Computed values

## Ga3BP4 (space group P-4m2), Si substituting for Ga (site 2 of 2), 1 in 12
r2SCAN results
a-axis lattice constant: 3.685 Å
lattice constant c: 10.48 Å
⟨dNN⟩ (dopant site, 4-fold coordination): 2.252 Å
volumetric strain based on volume per atom: -0.801 %

## monoclinic Ag₂ClSe (space group P2₁/c)
r2SCAN results
E_hull: 14 meV atom⁻¹
crystal binding energy relative to isolated atoms: 2.76 eV/atom
D_calc: 6.13 g/cc

## RhAg3Zn4 (space group P4/mmm)
r2SCAN results
n(Rh 4d) per atom summed over filled states: 8.8
mean energy of the filled rhodium 4d states measured from the Fermi level: -2.36 eV
n(Ag 4d) per atom summed over filled states: 9.9
mean energy of the filled silver 4d states measured from the Fermi level: -5.44 eV
n(Zn 3d) per atom summed over filled states: 10
mean energy of the filled zinc 3d states measured from the Fermi level: -7.65 eV

## orthorhombic barium cobalt oxide BaCoO₂ (space group Cmme), biaxially strained by +0.75% in the (010) plane
rigid-ion Morse (force field) results
atomic volume: 15.4 Å³ per atom
experiment: unstrained BaCoO2 (P3121): volume 16.62 Å³/atom (diffraction)

## rhombohedral As₂Se₂Te (space group R3m), electrons
r2SCAN+SOC results
remark: The undoped crystal's own electrons and holes change the coefficient by 10 μV/K or more up to 10¹⁸ per cm³ at 600 K and up to 10¹⁹ at 900 K, and the second set's often at heavier doping and lower temperature too. Those values hang on the gap, and on giving electrons and holes the same relaxation time. r2SCAN usually makes a gap too narrow. HSE06 gives these bands a gap of 0.69 eV
S (600 K, doping 1e+18 cm⁻³): -415 μV K⁻¹
S (600 K, doping 1e+19 cm⁻³): -335 μV K⁻¹
S (600 K, doping 1e+20 cm⁻³): -173 μV K⁻¹
S (600 K, doping 1e+21 cm⁻³): -88 μV K⁻¹

## tetragonal cesium gold fluoride Cs₅Au₄F (space group I4)
r2SCAN results
formation energy per atom: -0.79 eV/atom

## amorphous Sn68In18W8Zn6 oxide
r2SCAN+rVV10 results
remark: a learned potential made the glass
harmonic specific heat at 100 K: 0.157 J g⁻¹ K⁻¹
harmonic specific heat at 150 K: 0.232 J g⁻¹ K⁻¹
harmonic specific heat at 200 K: 0.290 J g⁻¹ K⁻¹
harmonic specific heat at 250 K: 0.334 J g⁻¹ K⁻¹
harmonic specific heat at room temperature: 0.366 J g⁻¹ K⁻¹
harmonic specific heat at 400 K: 0.408 J g⁻¹ K⁻¹

## Ho2O2(SO4) (space group C2/c)
r2SCAN results
modulus of rigidity: 55.4 GPa
Young's modulus: 147 GPa
Poisson's coefficient ν: 0.32
D_calc: 7.34 g/cc
bulk modulus under hydrostatic loading: 139 GPa
elastic anisotropy index Aᵁ: 0.66

## monoclinic N₂SiSr (space group P2₁/c)
r2SCAN results
modulus of rigidity: 38.7 GPa
Young's modulus: 104 GPa
Poisson's coefficient ν: 0.34
D_calc: 4.33 g/cc
bulk modulus under hydrostatic loading: 107 GPa
elastic anisotropy index Aᵁ: 2.6

## YPtAg2 (space group I4/mmm)
r2SCAN results
L* value: 75
a* value: -2
color parameter b*: 1
C*ab: 2

## ScB3O6 (space group C2)
HSE06 results
calculated band-gap energy: 6.20 eV

## orthorhombic Sc-Cu-Ga compound Sc₂Cu₄Ga₃ (space group Cmce)
r2SCAN results
absorption cross section per unit volume of a small sphere in water from 400 to 700 nm: 22 μm²/μm³
absorption cross section per unit volume of a small sphere in water from 700 to 1350 nm: 4.2 μm²/μm³

## α-IrV
PBEsol+DMFT results
largest screened d-shell local moment in the paramagnetic phase: 0.286 μB
maximum instantaneous local moment of a d shell: 1.841 μB
quasiparticle mass enhancement 1/Z: 1.342

## CrI3 (space group C2/m), at 600 K
r2SCAN+U+rVV10 results
Λ_median of heat-carrying phonons: 13 nm
median vg (heat carriers): 1.5 km/s
median relaxation time of heat-carrying phonons: 7.9 ps

## orthorhombic ordered SnSe₀.₅S₀.₅ (space group Pmn2₁)
r2SCAN+rVV10 results
C11: 80.6 GPa
C12: 14.0 GPa
C13: 32.6 GPa
C22: 54.4 GPa
C23: 17.4 GPa
C33: 36.0 GPa

## tetragonal Ba-Sr-Ca-Ni compound BaSrCa₂Ni (space group P4/mmm)
r2SCAN results
modulus of rigidity: 11.3 GPa
Young's modulus: 28.7 GPa
Poisson's coefficient ν: 0.27
D_calc: 3.03 g/cc
bulk modulus under hydrostatic loading: 20.5 GPa
elastic anisotropy index Aᵁ: 0.07

## cubic yttrium nickel telluride Y₁₂Ni₆Te (space group Im-3)
r2SCAN results
atomic volume: 24.6 Å³ per atom

## Ru2VGe (space group Fm-3m)
optB86b-vdW results
total magnetic moment per atom: 0.25 μB/atom

## tetragonal lanthanum neodymium hydride La₂Nd₂H (space group P4/mmm)
r2SCAN+rVV10 results
atomic volume: 28.5 Å³ per atom

## tetragonal Ru-Al compound Ru₂Al₃ (space group I4/mmm)
LDA results
formation energy per atom: -0.69 eV/atom

## monoclinic iron carbide Fe₅C₂ (space group C2/c)
r2SCAN results
mean net atomic charge of Fe from Bader analysis: 0.52 e
mean net atomic charge of C from Bader analysis: -1.31 e

## Ga3Al5PAs7 (space group R3m)
r2SCAN results
remark: doubtful
me*: 0.12 mₑ

## Mg2CuZnO4 (space group Pmm2)
HSE06 results
calculated band-gap energy: 0.00 eV

## orthorhombic ordered AgTe₀.₅S₀.₅ (space group Cmc2₁), holes
HSE06+SOC results
S (900 K, doping 1e+18 cm⁻³): -54 μV K⁻¹
S (900 K, doping 1e+19 cm⁻³): -48 μV K⁻¹
S (900 K, doping 1e+20 cm⁻³): 15 μV K⁻¹
S (900 K, doping 1e+21 cm⁻³): 49 μV K⁻¹

## cubic cesium potassium ytterbium fluoride Cs₂KYbF₆ (space group Fm-3m)
r2SCAN results
magnetisation μ0M: 0.057 T

## Ba5Bi2OSe (space group P4/mmm), electrons
HSE06+SOC results
S (900 K, doping 1e+19 cm⁻³): -286 μV K⁻¹
S (900 K, doping 1e+20 cm⁻³): -164 μV K⁻¹
S (900 K, doping 1e+21 cm⁻³): -109 μV K⁻¹

## rhombohedral cesium sodium bismuth bromide CsNa₂BiBr₆ (space group R3)
r2SCAN+rVV10 results
VB1–VB2 splitting: 0.20 eV

## NbIrGa (space group P-6m2)
r2SCAN results
plasma frequency: 5.79 eV
Fermi velocity vF (rms): 7.34 ×10⁵ m/s
product of electrical resistivity ρ and carrier mean free path λ: 10.9 ×10⁻¹⁶ Ω m²
min. plasma freq.: 4.72 eV
maximum plasma frequency: 7.48 eV
figure of merit ρλ along the optimal transport axis: 6.37 ×10⁻¹⁶ Ω m²

## Ba6Bi3O (space group Cmc21)
r2SCAN+rVV10 results
total ms (with SOC): 0.81 μB per formula unit

## orthorhombic Ag₂CdS₄Si (space group Pmn2₁), under biaxial strain of +1.6% in the (010) plane, other dimensions fixed
PBEsol results
lowest zone-center optical phonon frequency (negative if imaginary): 35.81 cm⁻¹

## cubic Rb2TiF6 (space group Fm-3m), (331) surface, ending in 2 F over RbF
r2SCAN results
E − E_VBM of occupied surface states: 0.35 eV
scalar surface stress ½ Tr f (positive if tensile): 0.0 N/m

## hexagonal scandium aluminum carbide ScAl₃C₃ (space group P6₃/mmc)
r2SCAN results
formation energy per atom: -0.49 eV/atom